Simulation summary

r²SCAN+D3(BJ) run on C16H6Cl2N4 (space group P21/c) finished: directional harmonic mean hole mass ⟨1/mh*⟩⁻¹ = 3.232 m₀
r²SCAN run on amorphous Ta2O5, Lu on Ta's site, mean over sites (remark: the same calculation in HSE06 failed its lab check; a learned potential made the glass) finished: acceptor level (0/−1) above Ev = 1.34 eV, double acceptor level (−1/−2) above Ev = 0.75 eV, transition level (0/−2) above Ev = 1.04 eV
r²SCAN run on AlRu3Y3 (space group Cmcm) finished: E_form = -0.45 eV per atom
HSE06 with spin–orbit coupling run on hexagonal BiRb3 (space group P63/mmc) finished: undoped electrical conductivity over relaxation time at 300 K = 1.6 ×10¹⁸ per Ω m s, undoped electrical conductivity over relaxation time at 600 K = 3.9 ×10¹⁸ per Ω m s, undoped electrical conductivity over relaxation time at 900 K = 6.5 ×10¹⁸ per Ω m s
r²SCAN+rVV10 run on B1 PbSe finished: magnetic moment per atom = 0.00 μB per atom
r²SCAN run on rhombohedral BaTiO3 (space group R3m), +2.4% biaxial strain in the (0001) plane finished: E(ε) − E(0) = 13.93 meV per atom, average in-plane stress (σxx + σyy)/2 (tensile > 0) = 6.704 GPa
r²SCAN run on In6IrSr (space group P4/mmm) finished: volume = 25.6 Å^3/atom
r²SCAN run on Co10Fe2K3As36 (space group P-1) finished: E_form = -0.30 eV per atom
GGA-PBEsol run on BaScMg (space group Imma) finished: softest optical mode frequency at q = 0 (negative if unstable) = 60.44 cm^-1, λ = 0.739, electron MFP at 300 K = 1.552 nm
r²SCAN run on Ga2Ir3Hf (space group P4/mmm) finished: Hf 5d orbital occupancy per atom = 2.9, normalized first moment of the occupied Hf 5d projected density of states about EF = -3.25 eV, Ir 5d orbital occupancy per atom = 8.0, normalized first moment of the occupied Ir 5d projected density of states about EF = -3.25 eV, Ga 4s orbital occupancy per atom = 1.0, normalized first moment of the occupied Ga 4s projected density of states about EF = -8.35 eV
r²SCAN run on Ga2Au3Pd (space group C2/m) finished: Vzz(Pd) = 3.09 ×10²¹ V/m², Pd-site field-gradient asymmetry parameter = 0.99, Pd quadrupolar coupling magnitude = 49.3 MHz, highest ν_NQR(Pd) = 13.1 MHz
r²SCAN run on NiLa3 (space group Pnma) (remark: metallic, and in good metals electrons carry most of the heat) finished: ratio of bulk modulus to shear modulus = 2.06, longitudinal elastic wave velocity (vl) = 2.50 km s⁻¹, transverse sound velocity = 1.36 km s⁻¹, Debye-averaged speed of sound = 1.51 km s⁻¹, Debye characteristic temperature = 144 K, theoretical minimum κL = 0.30 W/(m K)
phonons at Γ and the response to a field (r²SCAN) run on half-Heusler FeTaSb finished: low-frequency dielectric constant used as input to AMSET = 34.2, effective polar optical phonon energy ħω_po = 43 meV
r²SCAN+U run on Na2CoSe2O8 (space group P-1) finished: shortest Se–O bond length = 1.63 Å, shortest Co–O bond length = 2.03 Å, shortest Na–O bond length = 2.33 Å
r²SCAN run on Pt6Ni3LaCa2 (space group R-3m) finished: Pt 5d orbital occupancy per atom = 9.1, normalized first moment of the occupied Pt 5d projected density of states about EF = -3.53 eV
r²SCAN+rVV10 run on WZn3O6 (space group R-3) finished: volume = 10.9 Å^3/atom
r²SCAN+U+rVV10 run on VGaO4 (space group Cmcm) finished: volume = 11.3 Å^3/atom
optB88-vdW run on C6H11AuCl2S3 (space group P212121) finished: volume = 12.3 Å^3/atom; vs observed: volume = 12.50 Å³/atom (173 K, diffraction)
r²SCAN with HSE06 band edges run on ordered Sc0.125Al0.875N (space group Cm), native N interstitial finished: acceptor level (0/−1) above Ev = 3.02 eV, acceptor level (0/−1) below Ec = 2.33 eV, transition level (−1/−3) above Ev = 4.75 eV, transition level (−1/−3) below Ec = 0.60 eV
r²SCAN shifted to the HSE06 gap with spin–orbit coupling run on NpCa2NaO6 (space group R3) finished: refractive index perpendicular to the c axis at 589 nm = 2.01, refractive index for 589 nm light polarised parallel to the c-axis = 1.98
r²SCAN+rVV10 run on vertical MgAl2Se4/MoxW1−xTe2 (x = 0.75) heterostructure of monolayers finished: binding energy per unit area = 14.0 meV Å⁻², interlayer separation = 3.80 Å, potential step due to the interface dipole = -0.0670 eV
r²SCAN+U shifted to the HSE06 gap run on CeCaLiCl6 (space group P-31c) finished: refractive index perpendicular to the c axis at 589 nm = 1.67, refractive index for 589 nm light polarised parallel to the c-axis = 1.65
r²SCAN+rVV10 run on P6/mmm MgB2(0001) on P21/m Bi2In4S9(001) (remark: this method failed a lab check: work of separation) finished: ideal work of separation (W_sep) = 1.97 J m⁻²
r²SCAN run on Sr2CuAs2O8 (space group C2/m) finished: E_form = -2.04 eV per atom
r²SCAN+rVV10 run on I4/m Ba2CaWO6(112) on R3m GeTe(11-20) finished: ideal work of separation (W_sep) = 0.925 J m⁻², smallest cross-interface atomic separation = 1.84 Å, interface dipole potential step ΔV = -1.31 eV
GGA-PBEsol run on Si2CGe (space group Pmm2), uniaxial strain ε = -1.5% along [010] finished: volume = 15.3 Å^3/atom
GGA-PBEsol run on Co2NiNb (space group P4/mmm) finished: theoretical energy gap = 0.00 eV
r²SCAN run on PuCs4F7 (space group C2/m) finished: saturation magnetization = 0.18 T
r²SCAN run on AlCo2Ru (space group Fm-3m) finished: magnetic moment per atom = 1.19 μB per atom
HSE run on Al2O3 (space group P21/c) finished: theoretical smallest valence-to-conduction band separation at the same k-point = 6.37 eV, theoretical energy gap including spin-orbit interaction = 6.37 eV; vs observed: Al2O3 (phase not stated): band gap = 8.7 eV (approximate value); Al2O3 (sapphire, R-3c): band gap = 8.86 eV (perpendicular orientation)
r²SCAN+rVV10 run on ZrRh2S5 (space group P-1) finished: E_form = -0.88 eV per atom
HSE06+BSE run on C6H7FO3 (space group P1), external pressure of 1 GPa finished: binding energy of the lowest Q = 0 exciton = 2.329 eV, n(589 nm) with excitonic effects = 1.675